{"compound": "zinc-blende gallium phosphide", "method": "DFT (PBE)", "hole mass (harmonic mean over directions) [m_e]": 0.213, "experiment": "hole mass = 0.6 m_e (cubic)"}
{"compound": "anatase titanium dioxide", "space_group": "I41/amd, tetragonal", "system": "pressure: 1.5 GPa", "method": "GFN1-xTB (tight binding)", "volume [Å³/atom]": 10.1, "experiment": "TiO2 (I41/amd) at ambient pressure: volume = 11.35 Å³/atom (298 K, diffraction)"}
{"compound": "InRu2Y2", "space_group": "P4/mbm, tetragonal", "method": "DFT (PBEsol)", "logarithmic mean energy of the phonons that couple [meV]": 10.4, "London penetration depth without defects [nm]": 90, "coherence length without defects [nm]": 80, "spread of the superconducting gap over the Fermi surface [%]": 62, "product of λ and the phonons' mean square energy [meV²]": 115}
{"compound": "ordered Na2Se0.25S0.75", "space_group": "Pm-3m, cubic", "method": "DFT (PBEsol)", "static dielectric constant": 6.9}
{"compound": "AgBCl4", "space_group": "I-4, tetragonal", "method": "DFT (PBEsol)", "density [g/cm³]": 2.95}
{"compound": "SnAgSc", "space_group": "F-43m, cubic", "method": "DFT (r2SCAN)", "density [g/cm³]": 6.63, "cohesive energy [eV/atom]": 3.86, "states at Fermi level [per eV per atom]": 0.12}
{"compound": "SrLaAlO4", "space_group": "I4mm", "method": "SevenNet-0 (machine-learned potential)", "lowest optical phonon at the zone centre (negative if imaginary) [cm⁻¹]": 104.7}
{"compound": "InPd2K", "space_group": "Pnma, orthorhombic", "system": "spin polarisation off", "method": "DFT (r2SCAN)", "volume [Å³/atom]": 23.5}